Calculated properties

MACE-MPA-0 (machine-learned potential) gives a (110) slab of Ir2ZnGa (space group P4/mmm, tetragonal) (t_film = 6.4 Å) a specific surface energy of 1.80 J m⁻².
HSE06 hybrid DFT predicts that the (11-20) surface of 4H-ZnS (space group P63mc) (ending in ZnS over ZnS, from the bulk band edges) has a surface ionisation energy of 6.77 eV. As measured, ZnS (phase not stated) has a surface ionisation energy of 7.5 eV.
r2SCAN meta-GGA predicts that Cu2ZnGeTe4 (space group I-4, tetragonal) has a lowest zone-center optical phonon frequency (negative if imaginary) of 56.78 cm⁻¹, a κ_l,avg (300 K) of 9.480 W/m-K, a κ_L perpendicular to c at 300 K of 9.554 W/m-K, a c-axis component of the lattice thermal conductivity tensor at 300 K of 9.332 W/m-K and an isotropic average of the lattice thermal conductivity tensor at 300 K in the absence of isotopic disorder of 9.709 W/m-K. Experimentally, it has a thermal conductivity of 3.8 W/(m K) (295 K, less the electrons' part, lattice part).
r2SCAN meta-GGA predicts that Y2Ge (space group I212121, orthorhombic) has a net spin moment of 0.03 Bohr magnetons per atom.
r2SCAN meta-GGA predicts that CuZn2TeO6 (space group P21/c) has an E_f of -1.24 eV/atom.
r2SCAN+rVV10 predicts that La8P3Se4S (space group R-3m, rhombohedral) has a number of electrons in occupied 5d states per La atom of 2.0, a number of electrons in occupied 4f states per La atom of 0.2, a La 4f-band center vs. E_F (occupied states) of -2.44 eV, a number of electrons in occupied 3p states per P atom of 3.7, a P 3p-band center vs. E_F (occupied states) of -2.70 eV and a number of electrons in occupied 4p states per Se atom of 4.5.
r2SCAN meta-GGA predicts that Mn5HgS2Te4 (space group P3m1, trigonal) (remark: not the ground state) has a mean atomic volume of 29.2 Å^3/atom.
r2SCAN+U+rVV10 predicts that MnGa2I2Cl6 (space group C2/m, monoclinic) has a Ga–Cl nearest-neighbor distance of 2.22 Å, a Ga–I nearest-neighbor distance of 2.47 Å and a Mn–Cl nearest-neighbor distance of 2.55 Å.